SrCaMgIn in F-43m | DFT (r2SCAN) (remark: metallic, and in good metals electrons carry most of the heat) | Pugh's ductility index (B/G) 1.53 | P-wave velocity V<sub>P</sub> 3.96 km s⁻¹ | S-wave velocity V<sub>S</sub> 2.34 km s⁻¹ | mean acoustic wave velocity 2.59 km s⁻¹ | Debye characteristic temperature 244 K | amorphous limit of the lattice thermal conductivity 0.48 W/mK
triclinic UCl3·7H2O in P-1 | r2SCAN+rVV10 | n-type DOS effective mass 0.43 m₀ | N<sub>C</sub> (300 K) 7e+18 per cm³ | energy offset of the next same-spin conduction band 0.08 eV | ΔE from CBM to opposite-spin CBM 0.06 eV | m<sub>dh</sub>* 26 m₀ | effective valence band density of states (300 K) 3.2e+21 per cm³
La5Pt2Ag in I4/mcm | DFT (r2SCAN) | total m<sub>s</sub> (with SOC) 1.18 μB per formula unit
Au7Mn2 in P-31m | SevenNet-l3i5 (machine-learned potential) (remark: not the ground state) | formation enthalpy 0.04 eV atom⁻¹
(111)-oriented KSn(C<sub>2</sub>O<sub>4</sub>)F surface in P2<sub>1</sub>/c, outermost layer Sn, subsurface half a layer of O, O, F and K, from the bulk band edges | r2SCAN+rVV10 | conduction band minimum below the vacuum level 2.96 eV
YNbO<sub>2</sub>(TeO<sub>3</sub>)<sub>2</sub> in Cmce | DFT (r2SCAN) | volumetric mass density 5.60 g/cc
Ca2HfSnN4 in P2/m, (111) surface, ending in 2 N over Ca2HfSn | DFT (r2SCAN) | outward shift δz of outer N atoms with respect to mid-slab -0.06 angstrom
NaBiGeS3 in P21/m | r2SCAN+rVV10 | formation enthalpy -0.62 eV atom⁻¹
AgFeS<sub>2</sub> (silver iron disulfide) in Pna2<sub>1</sub> | DFT (r2SCAN) | atomic volume 20.9 Å³ per atom [experiment: AgFeS2 (I-42d): volume = 20.62 Å³/atom (diffraction)]
Ca2LaAgTe4 in P2/m | hybrid DFT (HSE06) | computed minimum vertical gap between the valence and conduction bands 1.48 eV | computed E<sub>g</sub>^SOC 1.17 eV | computed SOC-corrected minimum direct gap 1.22 eV
CaMgV<sub>2</sub>O<sub>7</sub> in C2 | DFT (PBEsol) | electron band mass 2.48 m₀
Sc<sub>4</sub>GeTe<sub>2</sub>S in P2/m | DFT (r2SCAN) | stiffness coefficient c<sub>46</sub> 16.8 GPa